Tables give the ionization energy of Sb as 8.61 eV. The ionization energy of the Te atom is 9.01 eV. What is the ionization energy of I? It is 10.45 eV. In the gas phase, Xe has an ionization energy of 12.13 eV as a free atom. The measured ionization energy of Cs is 3.89 eV. In the gas phase, Ba has an ionization energy of 5.21 eV as a free atom.